Simulation summary

Within r2SCAN, ErTa4C5 (space group R-3m) is found to have a ΔH_f of -0.70 eV per atom.
Within PBE, KZnAs (space group P63/mmc) (+1.5% uniaxial strain along [0001], other dimensions held) is found to have a theoretical smallest direct gap of 0.406 eV.
Hf2 Nb1 O8 Ti1 (space group Pmmm) was studied in PBE (remark: doubtful), where its N(E) within ~0.4 eV of E_F equals 0.302 states/eV per atom.
D022 tantalum trialuminide (space group I4/mmm) (at 6 GPa) was studied in PBEsol, where its N(E) within ~0.2 eV of E_F equals 0.144 states/eV per atom, its Drude plasma energy ħω_p averaged over directions equals 1.991 eV, its unscreened plasma energy in the basal plane equals 1.952 eV, its Drude ħω_p (c-axis component) equals 2.066 eV, its directionally averaged resistivity–mean free path product equals 53.36 10⁻¹⁶ Ω m² and its ρ_0λ within the basal plane equals 60.24 10⁻¹⁶ Ω m².
Within HSE06, LiLaCdAs2 (space group P-3m1) is found to have a theoretical band gap of 0.43 eV.
the (110) silicon-I surface (15.4 Å film, hydrogen-capped) was studied in PBEsol, where its theoretical band gap equals 0.75 eV. In the lab, bulk Si (diamond structure, Fd-3m) shows a band gap of 1.12 eV.
Within a learned potential, harmonic, on a structure that the potential relaxed and DFT didn't, InB6C2H12 (space group C2/m) is found to have a lowest Γ-point optical phonon frequency from a machine-learned potential (negative if imaginary) of -99 cm⁻¹, an ω_max(Γ) (MLIP, no LO-TO splitting) of 3174 cm⁻¹, a phonon ω_min over cell-doubling q (ML potential, < 0 if imaginary) of -89 cm⁻¹, a wavenumber of the largest imaginary mode from a machine-learned force field (written as negative, 0 if absent) of -99 cm⁻¹ and a phonon ω_max (MLIP) of 3175 cm⁻¹.
wurtzite ZnO (space group P63mc) was studied in LDA, where its direction-averaged hole mass m_h (harmonic mean) equals 0.447 mₑ. As measured, it has a hole mass of 0.59 m_e (overall value).
Within r2SCAN, V2C (divanadium carbide) (space group P-3m1) is found to have an atomic volume of 10.8 Å³/atom. When V2C (Pbcn) is measured, the volume is 10.99 Å³/atom (diffraction).
cubic zinc telluride was studied in PBEsol, where its longitudinal acoustic velocity (polycrystalline average) equals 3.817 km/s, its aggregate shear-wave velocity V_S equals 2.064 km/s and its Debye temperature (elastic) equals 226.1 K. When ZnTe (F-43m) is measured, the longitudinal speed of sound is 3.8 km/s (298 K) and the Debye temperature is 223 K (zincblende, from elastic constants, low-temperature limit).
Hg1 Na2 O2 (space group I4/mmm) (at 5 GPa) was studied in PET-OMAD-S (machine-learned potential), where its mean phonon thermal conductivity κ_ph at a temperature of 300 K equals 9.268 W/m·K, its 300 K lattice thermal conductivity (LTC) transverse to the c axis equals 9.189 W/m·K, its phonon thermal conductivity along the c-axis at room temperature equals 9.425 W/m·K and its isotopically pure lattice thermal conductivity κ_pure at room temperature, averaged over x, y and z equals 9.341 W/m·K.
Within LDA, antifluorite rubidium telluride (space group Fm-3m) (-3% uniaxial strain along [001]) is found to have an atomic volume of 46.4 Å³/atom.
Al2 Ga1 N4 Sc1 (space group P4mm) was studied in PBEsol, where its ΔH_f equals -1.19 eV per atom.
cubic calcium fluoride was studied in GW (G0W0 from PBE), where its theoretical band gap equals 10.60 eV. When it is measured, the optical gap is 11.11 eV (single crystal, synchrotron normal-incidence reflectance).
Within r²SCAN+rVV10, TlTaS3 (space group Pnma) is found to have a bulk elastic modulus of 41 GPa.
ferroelectric sodium nitrite (+0.5% biaxial strain in the (010) plane) was studied in r2SCAN (remark: doubtful), where its direction-averaged hole mass m_h (harmonic mean) equals 8.989 mₑ.
Ba2 O6 Te1 Tl1 (space group R-3) was studied in r2SCAN, where its ΔH_f equals -1.98 eV per atom.
Within r²SCAN+rVV10, URuSb (space group P-62m) (remark: the crystal is unstable) is found to have an exothermicity of the reaction with ice of 3.59 eV per molecule.
Within PET-OMAD, Y3TaC2H4 (space group P-3m1) is found to have a temperature derivative of pressure at constant volume and 300 K from a machine-learned interatomic potential of 2.84 MPa/K.
La1 Pb3 (space group Pm-3m) (at 2 GPa) was studied in PBEsol, where its lattice parameter a equals 4.827 angstrom, its mass per unit volume equals 11.23 g/cm^3, its average distance from each atom to its closest neighbor equals 3.413 angstrom, its shortest bond length from Pb to its first coordination sphere equals 3.413 angstrom, its longest Pb bond length in the first coordination shell equals 3.413 angstrom and its volume change equals -3.300 %. In experiments on La1 Pb3 (Pm-3m) at ambient pressure, a = 4.903 Å.
Within HSE06, cubic perovskite cesium calcium fluoride (space group Pm-3m) (at 6 GPa) is found to have a theoretical band gap of 9.86 eV.
Within r²SCAN+rVV10, Pt1 Se2 Y2 (space group R-3m) is found to have a total (electronic + ionic) dielectric constant of 16.6.
As1 Te2 Ti3 (space group R-3m) was studied in r²SCAN+rVV10, where its magnetic moment per atom equals 0.00 μB per atom.
Within PBE, α-cesium chloride is found to have a theoretical band gap of 5.37 eV. Experimentally, it has a band gap of 8.1 eV.